Simulation summary

[DFT (r2SCAN)] Ba2Ag3ZnSn4 in P-4m2: interband ε2 (0.5 eV) = 50, interband ε2 (0.75 eV) = 29, interband ε2 (1 eV) = 20, interband ε2 (1.25 eV) = 15, interband ε2 (1.5 eV) = 11, interband ε2 (2 eV) = 9.5
[r2SCAN+rVV10] Nb₂Se₆W in C2/m, No. 12: exfoliation energy = 23.4 meV/Å², exfoliation energy = 80 meV/atom, exfoliation energy from a better stacking = 24.7 meV/Å², layer states at Fermi level = 0.29 per eV per atom, layer band overlap = 0.08 eV
[r2SCAN+rVV10] C13H14Cl2SiZr in P-1: elastic constant (C45) = -0.7 GPa, elastic constant (C46) = 3.3 GPa, elastic constant (C56) = -0.8 GPa
[DFT (PBEsol)] Au₂InSbSn₂ in P4̄m2, No. 115: lowest optical phonon at the zone centre (negative if imaginary) = 43.94 cm⁻¹, resistivity from phonons at 300 K (in the basal plane) = 21.33 μΩ cm, resistivity from phonons at 300 K (along c) = 17.88 μΩ cm, electron-phonon coupling constant λ = 0.597, electrons' mean free path at 300 K = 7.002 nm
[r2SCAN+SOC] Ag₃BiCd₂O₆ in C2/m, No. 12 (remark: The undoped crystal's own electrons and holes change the coefficient by 10 μV/K or more up to 10²¹ per cm³ at 300 K, up to 10²¹ at 600 K and up to 10²¹ at 900 K, and the second set's often at heavier doping and lower temperature too. Those values, of which some even have their sign reversed, hang on the overlap, and on giving electrons and holes the same relaxation time. r2SCAN can close a real gap. HSE06 gives these bands a gap of 0.76 eV): undoped Seebeck coefficient (third, 300 K) = 7 μV/K, undoped Seebeck coefficient (third, 600 K) = 9 μV/K, undoped Seebeck coefficient (third, 900 K) = 5 μV/K
[DFT (PBEsol)] stannite-type Cu₂HgSe₄Sn: volume = 24 Å³/atom [experiment: volume 24.25 Å³/atom (diffraction)]
[DFT (r2SCAN)] K3Nb3Si2O13 in P-62c: energy above hull = 7 meV/atom, cohesive energy = 6.11 eV/atom, density = 3.89 g/cm³
[DFT (r2SCAN)] GeHf₂Sb in R3m, No. 160: nearest neighbours (Hf–Ge) = 2.66 Å, nearest neighbours (Hf–Sb) = 2.93 Å
[DFT (r2SCAN)] BiLaO₄ in C2/c, No. 15, calculated at 600 K: lattice thermal conductivity (a) = 2.8 W/(m K), lattice thermal conductivity (b) = 2.0 W/(m K), lattice thermal conductivity (c) = 2.5 W/(m K)
[DFT (r2SCAN)] Ag2CuRu2 in I4/mmm: volume = 15 Å³/atom
[hybrid DFT (HSE06)] C₁₄H₁₂CoN₈ in P1̄, No. 2: calculated band gap = 3.0 eV
[DFT (LDA)] GeRu₂ in Immm, No. 71: formation energy = 0.1 eV/atom
[DFT (LDA)] Hg₂U in P6/mmm, No. 191: density of states within about 0.2 eV of the Fermi level = 1.771 states/eV per atom, mean Fermi velocity = 1.776 10⁵ m/s, spin polarisation near the Fermi level = 60.60 %, largest spin moment on one atom = 2.406 μB
[r2SCAN+rVV10] NiCu2 in P-3m1: density of states within about 0.4 eV of the Fermi level = 0.635 states/eV per atom
[r2SCAN+D3(BJ)-ATM] NO₃Sc₃(010) surface in P2₁/m, No. 11, 7.8 Å thick layer: calculated band gap = 1.8 eV
[DFT (r2SCAN)] SrZn11 in I41/amd: states at the Fermi level per eV per atom of its element (Sr 4d) = 0.40, states at the Fermi level per eV per atom of its element (Zn 3d) = 0.004
[DFT (r2SCAN)] Ni₄Sr₅Zn in C2/m, No. 12: mean Bader charge (Sr) = 0.94 e, mean Bader charge (Ni) = -1.12 e, mean Bader charge (Zn) = -0.20 e
[DFT (r2SCAN)] SrCaB5O9Cl·H2O in P1: highest polar longitudinal frequency = 3503 cm-1
[PET-MAD-S 1.6+D3(BJ) (machine-learned potential)] CaSrTe₂ in R3m, No. 160: energy relative to the P4/mmm structure = 58.38 meV/atom
[r2SCAN+rVV10] Ba₂GaGeTe₅ in Cmc2₁, No. 36: calculated band gap with spin-orbit coupling = 0.00 eV
[DFT (r2SCAN)] CuMn₄Pd₅ in Pmmm, No. 47: elastic constant (C11) = 230 GPa, elastic constant (C12) = 131 GPa, elastic constant (C13) = 68.6 GPa, elastic constant (C22) = 202 GPa, elastic constant (C23) = 131 GPa, elastic constant (C33) = 238 GPa
[DFT (r2SCAN)] CaAg2PuS4 in I-4m2: mean Bader basin volume (Ag) = 19.6 Å³, mean Bader basin volume (Ca) = 12.6 Å³, mean Bader basin volume (Pu) = 19.0 Å³, mean Bader basin volume (S) = 25.8 Å³
[r2SCAN+SOC] As₄Ba₂Li₄Sr in Immm, No. 71: valence spin splitting = 0.00 meV, valence spin splitting coefficient α = 0.00 eV Å, conduction spin splitting = 0.00 meV, conduction spin splitting coefficient α = 0.00 eV Å
[DFT (r2SCAN)] InNi₄Pd in F4̄3m, No. 216: calculated band gap = 0.0 eV
[r2SCAN+SOC] BaP₁₀Si₇ in P1, No. 1, positive charge carriers (holes) (remark: The undoped crystal's own electrons and holes change the coefficient by 10 μV/K or more up to 10¹⁸ per cm³ at 900 K, and the second set's often at heavier doping and lower temperature too. Those values hang on the gap, and on giving electrons and holes the same relaxation time. r2SCAN usually makes a gap too narrow. HSE06 gives these bands a gap of 1.38 eV): highest power factor over relaxation time (300 K) = 9.4 ×10¹⁰ W/(m K² s), highest power factor over relaxation time (600 K) = 14 ×10¹⁰ W/(m K² s), highest power factor over relaxation time (900 K) = 15 ×10¹⁰ W/(m K² s)
[r2SCAN+U] indium manganite (MnInO₃) in P2₁/m, No. 11: mean Bader basin volume (Mn) = 9.4 Å³, mean Bader basin volume (In) = 11.8 Å³, mean Bader basin volume (O) = 12.6 Å³
[hybrid DFT (HSE06)] amorphous Al₂O₃-SiO₂-Y₂O₃-SrO (31.1 mol% Al₂O₃, 6.8 mol% SrO and 4.1 mol% Y₂O₃, balance SiO₂) (remark: a learned potential made the glass): calculated gap with tail states = 5.274 eV
[DFT (r2SCAN)] CsCl-type InPd: shear modulus = 35 GPa, Young's modulus = 97 GPa
[PBEsol+DMFT at 600 K with a fixed double counting, paramagnetic] monoclinic tricobalt tetraselenide, double counting: fixed, bands: pbesol, kelvin: 600: paramagnet's gap by DMFT = 0.0 eV, mass enhancement by DMFT = 1.45, electronic heat capacity coefficient γ by DMFT, per formula unit = 14.3 mJ/(mol K²), paramagnet's largest lasting local moment along one axis by DMFT = 0.34 μB, largest instantaneous local moment along one axis by DMFT = 1.43 μB
[r2SCAN+D3(BJ)-ATM] Be₂CdSe₄Zn in Pm, No. 6: formation energy = -0.8 eV/atom
[r2SCAN+rVV10 with HSE06 band edges] 3R-tungsten disulfide, Cl_S center, site at 0 0 0.42, multiplicity 3, Wyckoff letter a: zero phonon line (hole capture at charge 0) = 1.12 eV, relaxation energy (hole capture at charge 0) = 0.16 eV, mean phonon energy (hole capture at charge 0) = 27 meV, lower bound on the Huang Rhys factor (hole capture at charge 0) = 5.8, classical barrier to nonradiative capture (hole capture at charge 0) = 1.48 eV, emission peak if radiative (hole capture at charge 0) = 0.96 eV
[DFT (r2SCAN)] Cu2Sb-type manganese aluminum germanide in P4/nmm, No. 129: magnetic moment = 0.7 μB/atom [experiment: saturation moment per atom 0.567 μB (Cu2Sb type)]